DFT results

Formula & Space group & Case & Theory & Remark & Result & measured \\
\hline
α-Ta2C & P-3m1 & at 6 GPa & rev-vdW-DF2 & without LO-TO splitting & top zone-centre optical mode 671 1/cm & - \\
orthorhombic MoPtAl6 & Pmn21 & - & r2SCAN & - & net magnetization 0.00 μ_B/atom & - \\
rhombohedral BaGaSbO & R3m & - & r2SCAN & - & average volume per atom 26.2 A^3/atom & - \\
trigonal ordered In0.5Ga0.5N & P3m1 & - & PW91 & - & electron effective mass 0.06 m₀ & - \\
trigonal AgV3S6 & P31m & - & r2SCAN & - & formation enthalpy -0.93 eV per atom & - \\
tetragonal ZrGa3 & I4/mmm & - & r2SCAN & - & average volume per atom 17.2 A^3/atom & volume = 17.21 Å³/atom (diffraction) \\
V4BeSiSb2 & I4/mcm & - & r2SCAN & - & density 6.45 g cm⁻³; cohesive energy Ec 4.22 eV per atom; Fermi-level density of states 0.35 per eV per atom & - \\
trigonal ordered SbP1.5As0.5Al & P3m1 & - & PET-OMat-S (machine-learned potential) & without LO-TO splitting & top zone-centre optical mode 430 1/cm & - \\
rhombohedral NdZnPO & R-3m & - & r2SCAN & - & density 5.99 g cm⁻³; E_compound − E_competing phases -94 meV per atom & - \\
tetragonal MnNi2Pt & P4/mmm & - & r2SCAN & - & largest local moment 3.73 μB; magnetization 1.26 T; abs(P(EF)) 16 % & - \\
PbSb2O6 & P-31m & at 6 GPa & LDA (VWN) & - & calculated smallest valence-to-conduction band gap at the same k-point 2.242 eV & - \\
cubic CoIrBe2 & Fm-3m & double counting: fixed, kelvin: 600 & PBEsol+DMFT at 600 K with a fixed double counting, paramagnetic & - & DMFT spectral gap in the paramagnetic state 0.0 eV; DMFT mass enhancement 1.5; Sommerfeld parameter γ per f.u. in dynamical mean-field theory (DMFT) 14.0 mJ/(mol K²); largest long-lived local moment of the paramagnet along a single axis from dynamical mean-field theory 0.4 μB; max. local √⟨m_z²⟩ (DMFT) 1.38 μB & - \\
phase A (Mg7Si2O8(OH)6) & - & - & r2SCAN & - & density 2.98 g cm⁻³; E_compound − E_competing phases -2 meV per atom; cohesive energy Ec 5.05 eV per atom & density = 2.96 g/cm³ (phase A) \\
tetragonal Gd2Pt2BiSb & P-4m2 & - & r2SCAN & - & density 11.50 g cm⁻³; E_compound − E_competing phases 2 meV per atom; cohesive energy Ec 5.25 eV per atom; Fermi-level density of states 0.00 per eV per atom & - \\
Ruddlesden-Popper distrontium titanate & I4/mmm & under biaxial strain of -2% in the (001) plane & PBEsol & - & minimum optical phonon frequency ω_min at the Γ point (imaginary modes negative) 123.6 1/cm; direction-averaged lattice contribution to the thermal conductivity at 300 K 6.230 W/(m K); lattice contribution to the thermal conductivity normal to the c axis at 300 K 7.084 W/(m K); lattice contribution to the c-axis thermal conductivity at 300 K 4.522 W/(m K); mean κ_lat of the monoisotopic crystal at T = 300 K 6.253 W/(m K) & Sr2TiO4 (I4/mmm): thermal conductivity = 2.9 W/(m K) (film, 200 nm, along c, 295 K, time-domain thermoreflectance) \\
triclinic tungsten sulfide tetrachloride (WSCl4) & P-1 & - & r2SCAN+rVV10 & - & formation enthalpy -1.02 eV per atom & - \\
cubic Cs2RbIrO6 & Fm-3m & - & r2SCAN & - & net magnetization 0.00 μ_B/atom & - \\
orthorhombic Li5V3O8 & F222 & - & r2SCAN+rVV10 & - & calculated direct gap Eg^dir 0.47 eV & - \\
MgMoO4·H2O & P-1 & - & r2SCAN & - & net magnetization 0.00 μ_B/atom & - \\
trigonal CeTh2O6 & P-3m1 & - & r2SCAN & - & density 9.07 g cm⁻³; E_compound − E_competing phases 7 meV per atom; cohesive energy Ec 7.68 eV per atom & - \\
rhombohedral CaTi(BO3)2 & R-3 & - & r2SCAN & - & density 3.27 g cm⁻³; E_compound − E_competing phases 7 meV per atom; cohesive energy Ec 6.66 eV per atom & - \\
CaCuP & F-43m & - & r2SCAN & - & average volume per atom 20.0 A^3/atom & - \\
NiCuAl3 & P3m1 & - & SevenNet-0 (machine-learned potential) & - & average volume per atom 14.4 A^3/atom & - \\
tetragonal Tl2MnSe4 & I-42d & - & a learned potential, which relaxed it where DFT didn't & - & MLIP-optimized volume 28.47 A^3/atom; formation energy E_f from a purely MLIP-based relaxation -0.324 eV per atom; ΔE_hull from MLFF-only structural relaxation 155 meV per atom & - \\
cubic RaBa & Pm-3m & - & r2SCAN & - & majority-minus-minority spin polarisation of the current 0.0 % & - \\
tetragonal NiPtCu2 & I4/mmm & - & PBEsol & - & room-temperature resistivity 6.8 μΩ-cm & - \\
tetragonal U2H2Te & I4/mmm & - & PBE & - & formation enthalpy -0.30 eV per atom & - \\
perovskite InCrO3 & - & - & PBEsol+DMFT at 600 K & - & spectral weight on magnetic ions normalised to the total at the poorer edge of the DMFT energy gap, assigned 0 if there is no gap or a broad band sets it 0.0 %; site-averaged persistent magnetic moment μ_Cr in DMFT 2.9 μB & - \\
tetragonal TlCuBe2Te4 & I-4 & - & HSE06 & - & calculated direct gap Eg^dir 0.92 eV & - \\
GaAlSb2 & P-4m2 & +2.4% biaxial strain in the (001) plane & PET-OMAD-S (machine-learned potential) & - & energy difference ΔE with respect to the unstrained lattice 7.283 meV per atom; direction-averaged in-plane stress σip (positive for tension) 1.687 GPa & - \\
orthorhombic Ca3Pd13Sb2 & Cmmm & - & r2SCAN & - & average volume per atom 18.6 A^3/atom & - \\
GaSb co-doped with 10^20.7 cm⁻³ Zn and 10^19.7 cm⁻³ Te and grown at 700 °C with an anion share of 0.85 & - & - & VASP (PBEsol) & - & acceptor energy level 0.0105 eV; log₁₀ solid solubility (cm⁻³) 20.81 & - \\